DFT results

TiNbCu₆ (space group P4/mmm, #123)
functional: r²SCAN
V/N: 12.9 A^3/atom

BaSrNi₂S₆ (space group P3̄m1, #164), (2,2) superlattice
functional: GGA-PBEsol
V/N: 19.9 A^3/atom

Rb₂PbF₆ (space group P3̄m1, #164)
functional: r²SCAN
V/N: 17.5 A^3/atom

YCu5S4 (space group P2/m)
functional: r2SCAN+rVV10
V/N: 16.6 A^3/atom

Ta₂B (space group I4/mcm, #140), (001) plane strained biaxially by +4.5%
functional: PET-OMAD-S (machine-learned potential)
V/N: 14.2 A^3/atom
experiment: unstrained Ta2B (I4/mcm): volume 13.56 Å³/atom (diffraction)

orthorhombic YNiO₃ perovskite
functional: r2SCAN+U
V/N: 10.6 A^3/atom

V₃SiC (space group Cmcm, #63)
functional: r²SCAN
V/N: 11.5 A^3/atom

SnPt₂S₂Se₄ (space group P3m1, #156), ε_[11̄00] = +2.4%, uniaxial
functional: rev-vdW-DF2
V/N: 21.6 A^3/atom